Crystal	Symmetry	Case	Method	Remark	Elastic Debye temperature [K]	experiment
ScAuO₂	R3̄m	-	vdW-DF2	-	326.8	-
HfZrTi₂Ir₂	Imm2	1/1 superlattice	PET-OMat-S (machine-learned potential)	-	322.4	-
ZrTaC	R3m	-	HSE06	-	289.9	-
ordered GaP₀.₅As₀.₅	R3̄m	-	PBEsol	-	370.2	-
Rb₂NaInICl₃	Pm	-	PET-MAD-S 1.6 (machine-learned potential)	-	144.6	-
Pb₅CdS₆	C2/m	-	LDA	-	235.4	-
1T-tin diselenide	P3̄m1	-	LDA	doubtful: it relaxed to a cell whose proportions differ from the given one's by over 8%	205.8	Debye temperature 180 K (1T, CdI2-type, powder, calorimetric, low-temperature heat capacity)
BeCd₂Se₂Te	P3m1	-	PBEsol	-	214.6	-
CoCuAl2	Cmme	-	r2SCAN	-	580.3	-
Nb2Ru	I4/mmm	-	LDA	-	336.8	-
TaCoNiAl	F4̄3m	1/1 superlattice	PET-OMat-S (machine-learned potential)	-	276.0	-
Ca₂Ni	Pnma	-	PBEsol	-	249.9	-
ZrCoSi3	Cmmm	-	PBEsol	-	582.5	-
magnesium metasilicate	R32	-	r2SCAN	-	970.3	MgSiO3 (enstatite, Pbca): Debye temperature 731 K (298 K, from elastic constants, from room-temperature elastic moduli)
Nb₂MoAl	Ama2	-	PET-OMAD-S (machine-learned potential)	-	397.6	-
VWAsP	Pmn2₁	-	PBEsol	-	457.4	-
Sr₂GeSe₃	P3̄m1	-	PBEsol	-	274.4	-
AlSiSb	P3m1	-	PET-MAD-S 1.6 (machine-learned potential)	-	337.1	-
Ba2CaTe3	P-3m1	-	r2SCAN	-	194.9	-
Lu2Pt2Al	Immm	-	PBEsol	-	235.9	-
CuAl2PSe2	F222	-	r2SCAN	-	362.5	-
In5PAs4	Imm2	-	PBEsol	-	247.2	-
La₃NAs₂	Immm	-	PBEsol	-	292.2	-
CoNi2CuAl4	Pmmm	-	HSE06	-	533.4	-